formula, source, unit cell volume [Å³]
"LaB6 (cubic hexaboride, Pm-3m, 7 atoms per cell, 300 K, neutron powder diffraction)", measured, 71.79
"CoFe2O4 (spinel, Fd-3m, Z = 8)", measured, 586.4
"CuC6O8N6H8 (P21/c, 58 atoms per cell, 293 K, diffraction)", measured, 538.9
"Ho2CuGe4O12 (P-1, Z = 1, diffraction)", measured, 248.1
"Ca19In8N7 (Fm-3m, 136 atoms per cell, neutron and X-ray powder diffraction)", measured, 3187
"BaSe (Fm-3m, 8 atoms per cell)", measured, 287.5
"C7H13N2 (P-1, 44 atoms per cell, 150 K, diffraction)", measured, 360.1
"SrV4O9 (P4/n, Z = 2, diffraction)", measured, 369.2
"C9H5CdN2O6 (C2/m, Z = 4, 295 K, diffraction)", measured, 978.1
"Ag2Te9Pd14 (I4/m, Z = 2, diffraction)", measured, 949.1
"CaMoO4 (H0_4, I41/a, Z = 4)", measured, 314.7
"Sr3TaGa3(SiO7)2 (P321, 23 atoms per cell, single crystal, single-crystal X-ray diffraction)", measured, 302.4
"TmTe (Fm-3m, Z = 4, diffraction)", measured, 255.6
"MnTe2 (cP12, Pa-3, Z = 4)", measured, 334.3
"Pd5AlI2 (I4/mmm, 16 atoms per cell, single crystal, X-ray diffraction)", measured, 321.1
"CdLa (cubic, Pm-3m, Z = 1)", measured, 59.68